Compound & Symmetry & Case & Functional & Intrinsic resistivity at 300 K [μΩ·cm] & expt. \\
\hline
α-titanium & #194 & +1.5% biaxial strain in the (10-10) plane, other dimensions held & r2SCAN & 49 & unstrained Ti (P63/mmc): resistivity 39 μΩ cm (polycrystal, 273 K, handbook value) \\